| compound | symmetry | system | method | remark | result | experiment |
|---|---|---|---|---|---|---|
| Ag2 Cu2 S4 Ti1 | No. 121 | - | r²SCAN | - | elastic constant (C11) 102 GPa; elastic constant (C12) 40.5 GPa; elastic constant (C13) 50.2 GPa; elastic constant (C33) 92.1 GPa; elastic constant (C44) 15.9 GPa; elastic constant (C66) 33.5 GPa | - |
| amorphous As30Ge11Te59 | - | - | r2SCAN+rVV10 | a learned potential made the glass; this method failed its lab check; its conductivities tend to be low | Allen-Feldman thermal conductivity (600 K) 0.124 W/(m K) | - |
| yttrium sesquitelluride (Y2Te3) | No. 167 | - | GGA-PBEsol | - | lowest optical phonon at the zone centre (negative if imaginary) 36.88 cm⁻¹; mean lattice thermal conductivity at 300 K 1.880 W/(m K); lattice thermal conductivity across the c axis at 300 K 1.439 W/(m K); lattice thermal conductivity along the c axis at 300 K 2.762 W/(m K); mean lattice thermal conductivity at 300 K with a single isotope of each element 1.890 W/(m K) | - |
| tetragonal yttrium dicarbide | - | dilute Ti on the Y site | r²SCAN | - | heat of solution at saturation 2.64 eV; change of volume -8.0 Å³ per solute atom; solute moment 0.8 μB | - |
| Br2 Cd1 F2 Tl2 | No. 139 | - | r2SCAN+rVV10 | - | formation energy -1.61 eV per atom | - |
| Pa6C5H | No. 12 | - | r²SCAN | - | absorption of a small sphere in water (400 to 700 nm) 14 μm²/μm³; absorption of a small sphere in water (700 to 1350 nm) 5.9 μm²/μm³ | - |
| Li4 Nb3 O12 Ta1 | No. 146 | W on the Nb site, Wyckoff site 3a, x = 0, y = 0, z = 0.11 | r2SCAN with HSE06 band edges | further charges may be stable | zero phonon line (hole capture at charge 0) 4.25 eV; relaxation energy (hole capture at charge 0) 0.68 eV; mean phonon energy (hole capture at charge 0) 64 meV; lower bound on the Huang Rhys factor (hole capture at charge 0) 10.5; classical barrier to nonradiative capture (hole capture at charge 0) 4.72 eV; emission peak if radiative (hole capture at charge 0) 3.57 eV | - |
| C12H10Mn2N4O10 | No. 14 | - | r2SCAN+rVV10 | - | energy above hull 176 meV/atom; cohesive energy 5.17 eV/atom; density 2.10 g/cm³ | - |
| c-hafnia | - | - | LDA | - | lowest optical phonon at the zone centre (negative if imaginary) 251.6 cm⁻¹ | - |
| Pt1 S1 Se1 | No. 31 | - | r2SCAN+rVV10 | - | lowest optical phonon at the zone centre (negative if imaginary) 25.29 cm⁻¹ | - |
| Bi1 S3 Sb1 | No. 62 | - | HSE | - | calculated least direct gap 1.78 eV; calculated band gap with spin-orbit coupling 1.37 eV | - |
| Eu4 Li1 O12 Ti3 | No. 2 | - | HSE | - | calculated gap of one spin 3.70 eV | - |
| film of cubic NbIr3(111) on trigonal HfTe2(0001) | - | - | r2SCAN+rVV10 | - | work of separation 1.10 J/m²; shortest distance across 2.66 Å; contact potential 0.603 eV | - |
| Cd1 Mg4 S5 | No. 119 | N on the S site, Wyckoff position 4f (0, 0.5, 0.65) | r2SCAN with HSE06 band edges | further charges may be stable | transition level above valence band (+3/+2) 0.12 eV; transition level below conduction band (+3/+2) 3.62 eV; transition level above valence band (+2/0) 0.51 eV; transition level below conduction band (+2/0) 3.23 eV; transition level above valence band (0/-1) 1.07 eV; transition level below conduction band (0/-1) 2.66 eV | - |
| NbV3Ni2 | Fmm2 | - | PET-OMat-S (machine-learned potential) | - | lowest optical phonon at the zone centre (negative if imaginary) 136.1 cm⁻¹ | - |
| ScPd3Zn2 | Cmmm | - | r²SCAN | - | field gradient Vzz (Sc) -1.31 ×10²¹ V/m²; field gradient's asymmetry (Sc) 0.17; quadrupole coupling size (Sc) 6.97 MHz; highest NQR line (Sc) 1.49 MHz; field gradient Vzz (Zn) -1.38 ×10²¹ V/m²; field gradient's asymmetry (Zn) 0.76 | - |
| beryllium diphosphide (BeP2) | No. 15 | positive charge carriers (holes) | HSE06+SOC | - | Seebeck coefficient at 900 K (doping 1e+18 per cm³) 660 μV/K; Seebeck coefficient at 900 K (doping 1e+19 per cm³) 462 μV/K; Seebeck coefficient at 900 K (doping 1e+20 per cm³) 271 μV/K; Seebeck coefficient at 900 K (doping 1e+21 per cm³) 114 μV/K | - |
| Ge2 La1 Pd2 | No. 139 | - | r²SCAN | - | highest phonon frequency 225 cm-1; mean phonon frequency 125 cm-1; Debye temperature of the mean phonon frequency 240 K; widest phonon gap 25 cm-1; zero point energy 23.2 meV/atom; isochoric specific heat at 298 K 0.242 J/(g K) | Debye temperature 283 K (ThCr2Si2-type tetragonal, calorimetric, heat capacity) |
| Ge2 Mn2 Pr1 | No. 139 | - | r²SCAN | - | states at the Fermi level per eV per atom of its element (Pr 5d) 0.68; states at the Fermi level per eV per atom of its element (Mn 3d) 0.47; states at the Fermi level per eV per atom of its element (Ge 4s) 0.029; states at the Fermi level per eV per atom of its element (Ge 4p) 0.18 | - |
| Mo3 S6 Se4 W2 | No. 8 | neutral vacancy on the Mo sublattice (site 1 of 3), 30-atom simulation cell | GFN1-xTB (tight binding) | - | calculated widest gap near the Fermi level 0.289 eV; calculated gap between filled and empty levels 0.242 eV | - |
| Au1 Bi1 Ca1 | No. 186 | - | r2SCAN+rVV10 | - | field gradient Vzz (Ca) 0.82 ×10²¹ V/m²; field gradient's asymmetry (Ca) 0.00; quadrupole coupling size (Ca) 0.812 MHz; highest NQR line (Ca) 0.174 MHz; field gradient Vzz (Bi) 3.66 ×10²¹ V/m²; field gradient's asymmetry (Bi) 0.00 | - |
| Ca2(SO4)(OH)2 | C2/c | - | r²SCAN | - | mean electron effective mass 0.54 electron masses | - |
| Be5Te3Se2 | I-4m2 | Te vacancy, site 4f at 0 0.5 0.64 | HSE | further charges may be stable | transition level above valence band (+2/+1) 1.23 eV; transition level below conduction band (+2/+1) 1.42 eV; transition level above valence band (+1/0) 1.32 eV; transition level below conduction band (+1/0) 1.34 eV; transition level above valence band (0/-2) 2.44 eV; transition level below conduction band (0/-2) 0.22 eV | - |
| rhombohedral Sb2Te3(0001)/tetragonal Zr3GeO8(001) interface | - | - | r2SCAN+rVV10 with HSE06 band edges | - | valence offset (film less substrate) 3.76 eV; conduction offset (film less substrate) -1.74 eV | - |